## BaLaGaO<sub>4</sub> [P2<sub>1</sub>2<sub>1</sub>2<sub>1</sub>, No. 19]
r2SCAN results
computed band gap E<sub>g</sub>: 4.70 eV

## WO<sub>2</sub>F [C2/c, No. 15]
HSE06 results
computed band gap E<sub>g</sub>: 0.17 eV

## LiInI<sub>4</sub>O<sub>12</sub> [P-1, No. 2], 2D slab, 1 layer thick
rVV10 results
computed band gap E<sub>g</sub>: 3.02 eV
lab value: bulk LiInI4O12 (P-1): band gap = 4.27 eV (optical diffuse reflectance)

## Mg<sub>7</sub>Al [I4/mmm, No. 139]
r2SCAN results
computed band gap E<sub>g</sub>: 0.00 eV

## ZrV<sub>2</sub>WN<sub>2</sub> [Pmma, No. 51]
PBEsol results
computed band gap E<sub>g</sub>: 0.00 eV

## 2H-ZnSe
GW (G₀W₀@r²SCAN) results
computed band gap E<sub>g</sub>: 2.78 eV
lab value: band gap = 2.8 eV (wurtzite, 0 K, direct)

## RbNa2AgBr4 [Cmcm]
HSE06 results
computed band gap E<sub>g</sub>: 4.16 eV

## Zr<sub>3</sub>NbFe<sub>8</sub> [R3m, No. 160]
r2SCAN results
computed band gap E<sub>g</sub>: 0.00 eV